First-principles data

Q: What does DFT-r2SCAN give for MoCrCo$_2$ (P4/mmm)?
A: The μ_Mo is -0.42 Bohr magnetons and the μ_Cr is 1.86 Bohr magnetons.

Q: What does DFT-r2SCAN give for BaRh$_2$O$_6$ (P$\bar{3}$1m)?
A: The single-crystal elastic constant C11 is 202 GPa, the single-crystal elastic constant C12 is 121 GPa, the single-crystal elastic constant C13 is 50.7 GPa, the single-crystal elastic constant C33 is 95.7 GPa, the single-crystal elastic constant C44 is 29.6 GPa and the single-crystal elastic constant C15 is 14.2 GPa.

Task: estimate the r2SCAN + SOC result for NaBaPdH3 (P63/mmc).
Answer: valence-band spin splitting 0.00 meV, spin-splitting coefficient α$_{VB}$ 0.00 eV Å, energy separation of the spin-split conduction bands 0.00 meV and SOC-induced spin-splitting parameter α (conduction band) 0.00 eV Å

Task: estimate the MACE-MPA-0 (machine-learned potential) result for TaCrNb$_2$C$_4$ (C2/m).
Answer: frequency of the lowest Γ-point optical mode (negative values denote imaginary frequencies) -88.74 cm^-1

Task: estimate the DFT-r2SCAN result for Mg$_4$IrAg (C2/m).
Answer: hyperbolic window width 0.00 eV and interband ε$_2$ averaged over 800–2500 nm 30

Q: What does DFT-PBEsol give for Sr$_3$Cd$_2$P$_4$ (C2/m)?
A: The frequency of the lowest Γ-point optical mode (negative values denote imaginary frequencies) is 79.47 cm^-1.

Q: What does r2SCAN+DMFT at 600 K with a fixed double counting, paramagnetic give for TiTa$_2$C$_3$ (Immm)?
A: The DMFT spectral gap in the paramagnetic state is 0.0 eV, the DMFT mass enhancement is 1.04, the electronic specific heat coefficient γ per formula unit from dynamical mean-field theory is 4.1 mJ/(mol K²), the DMFT instantaneous local magnetic moment is 1.482 Bohr magnetons and the local magnetic moment at long times in dynamical mean-field theory is 0.05 Bohr magnetons.

Q: What does r2SCAN+rVV10 give for amorphous 68.3ZnO-16.1Al$_2$O$_3$-8.1In$_2$O$_3$-7.5SiO$_2$ (mol%) (remark: a learned potential made the glass)?
A: The ρ is 4.83 g/cm^3.

Q: What does DFT-r2SCAN give for BaZrO$_3$ (Imma)?
A: The maximum phonon wavenumber is 800 cm^-1, the centroid of the phonon DOS is 279 cm^-1, the Debye temperature from the first moment of the phonon density of states is 536 K, the widest gap in the phonon density of states is 139 cm^-1, the zero-point energy (ZPE) is 51.9 meV/atom and the constant-volume specific heat (Cv, 298 K) is 0.377 J g⁻¹ K⁻¹.
In the lab, BaZrO3 (Pm-3m) shows a Debye temperature of 544 K (from elastic constants, ultrasonic pulse echo).

Q: What does DFT-r2SCAN give for a-Ta$_{66}$N$_{34}$ (remark: a learned potential made the glass)?
A: The ρ is 14.544 g/cm^3, the CN_avg is 10.117, the average bond length is 2.716 angstrom and the energy of formation from the elements is -0.635 eV atom⁻¹.

Q: What does DFT-r2SCAN give for Sr2PdAl3 (P63/mmc)?
A: The electronic density of states at the Fermi level N(E$_F$) is 0.41 per eV per atom.

Q: What does DFT-r2SCAN give for Ra2Pt3O8 (C2/m)?
A: The effective hole mass along a direction 9° from the a axis is 1.1 mₑ, the effective mass of holes in the b direction is 3.5 mₑ and the hole effective mass m$_h$* at 9° from the (001) normal is 3.6 mₑ.

Task: estimate the PBEsol+DMFT result for Al$_{\mathrm{Cr}}$ in CrIr$_3$ (Pm$\bar{3}$m) (1 out of 8).
Answer: long-time d-shell moment in the paramagnet (maximum over sites) 1.173 Bohr magnetons and maximum equal-time d-shell moment 2.297 Bohr magnetons

Q: What does r2SCAN with HSE06 band edges give for P$_{\mathrm{Si}}$ in 8H-SiC (P6$_3$mc) (Wyckoff position 2b at (1/3, 2/3, 0.38), growth conditions that minimize the defect formation energy) (remark: further charges may be stable)?
A: The charge-state +1 formation energy (E$_F$ at the VB maximum) is -1.42 eV and the charge-state 0 formation energy (E$_F$ at the VB maximum) is 1.18 eV.

Task: estimate the SCAN result for spinel Sn$_3$N$_4$ (Fd$\bar{3}$m).
Answer: bulk modulus B$_0$ 185 GPa
When Sn3N4 (Fd-3m) is measured, the bulk modulus is 158 GPa (powder, high-pressure X-ray diffraction in argon).

Task: estimate the DFT-r2SCAN result for the 193Ir Mössbauer spectrum of SrLa8Ir5 (C2/m).
Answer: average isomer shift relative to Ir metal 3.37 mm/s

Q: What does DFT-PBEsol give for Zr$_3$Ge$_2$ (P4/mbm)?
A: The average energy of a set of vacancies is 2.49 eV.

Task: estimate the DFT-r2SCAN result for CuZnP$_2$O$_7$ (P$\bar{1}$) (temp. 600 K).
Answer: cubic-to-harmonic force ratio in percent at classical thermal displacements 19, four-phonon percentage of the total scattering rate of heat-carrying phonons 19 and coherence contribution to lattice thermal conductivity in percent 26

Task: estimate the r2SCAN+U result for GaMn2CeO6 (R3).
Answer: energy above the ground-state hull 153 meV/atom and mass density 6.08 g/cm^3

Q: What does DFT-r2SCAN give for ScPtRh2 (P4/mmm, tetragonal) (pressurized to 10 GPa)?
A: The N(E) within ~0.2 eV of E$_F$ is 0.740 states/eV per atom and the average band velocity magnitude at E$_F$ is 4.948 10⁵ m/s.

Task: estimate the r2SCAN+rVV10 result for OsO4 (C2/c).
Answer: effective mass of holes in the b direction 4.5 mₑ, hole effective mass m$_h$* at 15° from the (001) normal 5.4 mₑ and effective hole mass along a direction 15° from the a axis 7.3 mₑ

Task: estimate the r2SCAN+U result for Bi$_2$NiCoO$_6$ (P2$_1$/c).
Answer: ω$_p$ 1.60 eV, rms Fermi velocity ⟨v_F²⟩^(1/2) 1.74 ×10⁵ m/s, product of resistivity and mean free path 35.4 ×10⁻¹⁶ Ω m², minimum plasma frequency 1.32 eV, ω$_p$,max 2.00 eV and figure of merit ρλ along the optimal transport axis 24.6 ×10⁻¹⁶ Ω m²

Task: estimate the DFT-r2SCAN result for Co$_3$Ni$_2$Pt$_3$Cu (C2).
Answer: average volume per atom 12.6 Å3/atom

Task: estimate the DFT-r2SCAN result for a (0 1 0)-oriented TcRu$_3$ surface (Pmm2).
Answer: surface energy 2.79 J/m2